Simulation summary

Formula & Space group & System & experimental value & Theory & Remark & Result \\
\hline
HfCuNiAl & F-43m & on the lattice of HfPdNiAl & - & PBEsol & - & net magnetic moment 0.00 μB per atom \\
La3Te2S & #164 & - & - & r2SCAN & - & surface energy of the lowest termination of the easiest face 0.49 J/m²; work function of the lowest termination of the easiest face 2.67 eV \\
RuBrF4 & #1 & - & - & r2SCAN+rVV10 & - & computed band gap 0.06 eV \\
I4/mcm CuAl2(110) on I-42d AgInS2(110), fit 2 & - & - & - & r2SCAN+rVV10 with HSE06 band edges & this method failed a lab check: a barrier's change between two metals on one substrate & electron barrier -0.114 eV; hole barrier 1.57 eV \\
ScHf2TiP4 & P2/m & - & - & r2SCAN & - & volume 17.5 Å³ per atom \\
Mo3Mn6InSi2 & #71 & - & - & r2SCAN & - & net magnetic moment 0.00 μB per atom \\
WPt5 & #123 & - & - & optB86b-vdW & - & density of states within about 0.2 eV of the Fermi level 1.198 states/eV per atom \\
Bi & #139 & - & Bi (R-3m): quadrupole coupling 48.8 MHz (for Bi, for ²⁰⁹Bi, at 300 K, by nuclear quadrupole resonance, on a polycrystal) & r2SCAN+rVV10 & - & field gradient Vzz (Bi) -23.5 ×10²¹ V/m²; field gradient's asymmetry (Bi) 0.00; quadrupole coupling size (Bi) 240 MHz; highest NQR line (Bi) 40.0 MHz \\
Ga3AlSb4 & P-43m & - & - & r2SCAN+rVV10 & - & shear modulus 34 GPa; Young's modulus 85 GPa \\
NiTh5Se4 & #87 & - & - & r2SCAN+rVV10 & - & formation energy -1.49 eV per atom \\
MnPtZn4 & #11 & - & - & r2SCAN & - & states at the Fermi level per eV per atom of its element (Mn 3d) 0.56; states at the Fermi level per eV per atom of its element (Pt 5d) 0.16; states at the Fermi level per eV per atom of its element (Zn 3d) 0.007 \\
ZrAsTe & #71 & - & - & r2SCAN & - & states at the Fermi level 0.12 per eV per atom \\